Within r2SCAN meta-GGA, IrCo2Zr3 (Cmmm, orthorhombic) is found to have a wavelength (dip in reflectance) of 580 nm and a reflectance (dip in reflectance) of 46 %.

Ni2SSe (P42/mcm) was studied in PBEsol+DMFT, where its largest lasting moment of a d shell in the paramagnet equals 0.218 μB, its largest instantaneous moment of a d shell equals 1.012 μB and its mass enhancement of the quasiparticles equals 1.686.

Within r2SCAN meta-GGA, Rh5Ti4Sc (P4/mmm, tetragonal) is found to have a shear modulus of 39.7 GPa, a Young's modulus of 111 GPa, a Poisson ratio of 0.40, a density of 8.23 g/cm³, a hydrostatic bulk modulus of 172 GPa and a universal anisotropy index of 1.1.

Within DFT (PBEsol), CsVN2 (Fd-3m) is found to have a volume of 17.8 Å³ per atom.

Within r²SCAN+rVV10, AlCaRbTe3 (Cmcm, orthorhombic) is found to have a field gradient Vzz (Rb) of 0.23 ×10²¹ V/m², a field gradient's asymmetry (Rb) of 0.80, a quadrupole coupling size (Rb) of 0.751 MHz, a highest NQR line (Rb) of 0.414 MHz, a field gradient Vzz (Ca) of 1.38 ×10²¹ V/m² and a field gradient's asymmetry (Ca) of 0.29.

Within r2SCAN meta-GGA, InCd2AgBa3 (Cmcm, orthorhombic) is found to have a density of 5.79 g/cm³, an energy above competing phases of 39 meV/atom, a cohesive energy of 2.30 eV/atom and a states at Fermi level of 0.66 per eV per atom.

In9Ag4Sc11 (Cmmm, orthorhombic) was studied in r2SCAN meta-GGA, where its electrons per atom (filled shells, Sc 3d) equals 1.9, its band centre from the Fermi level (filled shells, Sc 3d) equals -1.70 eV, its electrons per atom (filled shells, Ag 4d) equals 9.7, its band centre from the Fermi level (filled shells, Ag 4d) equals -5.81 eV, its electrons per atom (filled shells, In 5s) equals 1.2 and its band centre from the Fermi level (filled shells, In 5s) equals -6.01 eV.

Ga8RuU2 (P4/mmm, tetragonal) (+1.6% uniaxial strain along [001]) was studied in HSE06 hybrid DFT (remark: not the ground state), where its density of states within about 0.4 eV of the Fermi level equals 0.316 states/eV per atom and its spin polarisation near the Fermi level equals -3.12 %.

Within r²SCAN+rVV10, Tl3PrS3 (P21/m) (remark: 4f levels left out) is found to have a computed band gap of 1.43 eV.

Pd vacancy in PdGeSeS2 (C2/m) was studied in DD-RSH-CAM (remark: further charges may be stable), where its transition level above valence band (+1/0) equals 0.51 eV, its transition level below conduction band (+1/0) equals 1.96 eV, its transition level above valence band (0/-1) equals 1.14 eV, its transition level below conduction band (0/-1) equals 1.34 eV, its transition level above valence band (-1/-2) equals 1.53 eV and its transition level below conduction band (-1/-2) equals 0.95 eV.

Within r2SCAN meta-GGA, Ba3Cu2O5 (Immm) is found to have a highest mode slope of 6.5 cm-1/GPa, a highest mode Gruneisen parameter of 1.28, a least Gruneisen parameter of modes from 50 cm-1 of 0.2 and a bulk modulus of 97 GPa.

PaOICl (R3m, rhombohedral) was studied in r²SCAN+rVV10, where its bulk modulus equals 47 GPa.

Within r2SCAN meta-GGA, GaAl6ScN8 (P3m1, trigonal) (+2.4% uniaxial strain along [0001]) is found to have a mean transverse strain of -0.479 %.

Within HSE06 hybrid DFT, InLaSe2 (Amm2, orthorhombic) is found to have a computed least direct gap of 0.76 eV and a computed band gap with spin-orbit coupling of 0.32 eV.

CsK4BaMg8Ga8(NO)F48·2H2O (P1, triclinic) was studied in r2SCAN meta-GGA, where its bulk modulus equals 50 GPa.

Within revPBE+D3, chalcostibite CuSbS2 (Pnma, orthorhombic) is found to have a lattice constant a of 5.966 Å, a lattice constant b of 3.730 Å and a lattice constant c of 14.092 Å. Measurements on it find a = 6.021, b = 3.802, c = 14.501 Å (orthorhombic chalcostibite, powder XRD, on the paper's own axes).

BiLa2Tl3S6 (C2/m, monoclinic) was studied in r²SCAN+rVV10, where its gap slope with pressure equals -52.8 meV/GPa, its computed gap slope with log volume equals 2.47 eV and its hydrostatic bulk modulus equals 46.8 GPa.

Within r²SCAN+U+rVV10, Zn2CuCl6 (C2/c, monoclinic) is found to have an energy above hull of 50 meV/atom and a density of 3.20 g/cm³.

VNb3 (Cmcm, orthorhombic) was studied in r2SCAN meta-GGA, where its largest spin moment within a sphere equals 1.43 μB.

Within r²SCAN+rVV10, the (112) surface of LaCuTeSe (P21/c) (ending in Te (out of La2CuTeSe) over La2CuSe (out of La2CuTeSe) and Se, from the bulk band edges) is found to have a surface electron affinity of 4.16 eV.

MnK3Cl6 (P21/c, monoclinic) was studied in r²SCAN+U+rVV10, where its electron effective mass equals 14.00 electron masses.

Within DFT (PBEsol), the (110) surface of Ti2Ni2AlBi (I-42d) (4.1 Å film) is found to have a mean distance to the nearest neighbour of 2.349 Å, a distance between the film's outermost nuclei of 2.934 Å and a shortest distance between two atoms of 2.246 Å.

Ga2CaSrSi2 (P63/mmc, hexagonal) was studied in r2SCAN meta-GGA, where its mean interband ε2 from 800 to 2500 nm equals 15.

Within r2SCAN meta-GGA, a (111) slab of Sn2NiLa6 (Fm-3m, cubic) (5.9 Å film) is found to have a surface energy of 0.65 J/m².